First-principles data

ordered Sc0.5Al0.5N (P4/mmm, no. 123) / r2SCAN / computed band gap: 1.14 eV
ordered Pb2Ge1.5Si1.5 (Imm2, no. 44), on the lattice of Sn4Ge3Si3 / HSE06 / computed band gap: 0.00 eV
TiPtPd2 (P4/mmm), on the lattice of HfPtPd2 / HSEsol+SOC / computed band gap: 0.00 eV
Sr2AuP (R3m, no. 160) / HSE06 / computed band gap: 1.06 eV
ordered Mg0.5Zn0.5Hf0.5Ti0.5N2 (P2/m, no. 10) / DD-RSH-CAM / computed band gap: 2.06 eV
C10H8F2O2 (P-1, no. 2) / HSE06 / computed band gap: 6.12 eV
ordered InAs0.875Sb0.125 (R3, no. 146), -3% uniaxial strain along [11-20] / PBE0 / computed band gap: 0.65 eV
Rb2KAgF5 (C2/m, no. 12) / r2SCAN / computed band gap: 0.19 eV
Cs4Rb2Zn2O5 (Cm, no. 8) / HSE06 / computed band gap: 3.05 eV
Ag4Au5In (P4/mmm, no. 123) / r2SCAN / computed band gap: 0.00 eV
Y3Sc2Al3O12 garnet / PBE0 / computed band gap: 6.89 eV; vs lab value: band gap 6.0 eV (garnet, 298 K)
monoclinic CoGe (C2/m, no. 12), no spin / r2SCAN / computed band gap: 0.00 eV; vs lab value: CoGe (P213): band gap 0 eV (metallic, no gap)
Bi2ZnVO6 (Cm, no. 8) / HSE06 / computed band gap: 2.53 eV
V3Al (Pm-3n, no. 223) / HSE06 / computed band gap: 0.00 eV; vs lab value: band gap 0 eV (A15, a metal, no gap)
ordered Mg0.5Zn0.5Se0.75Te0.25 (C2, no. 5) / HSE06 / computed band gap: 2.79 eV
Tl3Tb2DySe6 (C2/m, no. 12) / r²SCAN+rVV10 (remark: 4f levels left out) / computed band gap: 1.42 eV
Cs2PdPt2S4 (Fmmm, no. 69) / HSE06 / computed band gap: 2.00 eV
CaPd2SiP (I4mm, no. 107) / MS0 / computed band gap: 0.00 eV
ZnTiTa2O8 (P2, no. 3) / r2SCAN / computed band gap: 3.23 eV
B2 NiAl (Pm-3m) / OFR2 / computed band gap: 0.00 eV; vs lab value: band gap 0 eV (CsCl structure, metallic, no gap)
Nb3Ga2 (P4/mbm, no. 127), on the lattice of Hf3Ga2 / HSE06 / computed band gap: 0.00 eV
NaLaNb2O7 (I-4m2, no. 119) / HSE06 / computed band gap: 3.07 eV
ZnGePAs (Cc) / LDA / computed band gap: 0.55 eV
ordered Hf0.5Ti0.5N (R-3m, no. 166) / r²SCAN+rVV10 / computed band gap: 0.00 eV
CaPb2O2Br2 (C2/m, no. 12) / HSE06 / computed band gap: 3.39 eV
Y2Te3 (Fddd, no. 70) / HSE06 / computed band gap: 1.26 eV
CdH10C8O12 (P-1, no. 2) / HSE06 / computed band gap: 4.10 eV
TlFe(CO3)2 (R-3, no. 148) / HSE06 / computed band gap: 3.16 eV
BiSbF8 (P21/m, no. 11) / HSE06 / computed band gap: 5.19 eV
CsB3O5 (P212121, no. 19) / r2SCAN / computed band gap: 6.13 eV; vs lab value: optical gap 7.42 eV (absorption edge)
CuV3O8 (P-1, no. 2) / HSE06 / computed band gap: 2.41 eV
Rb2Pb2Se3 (C2/c) / DD-r²SCANH with spin-orbit coupling / computed band gap: 1.38 eV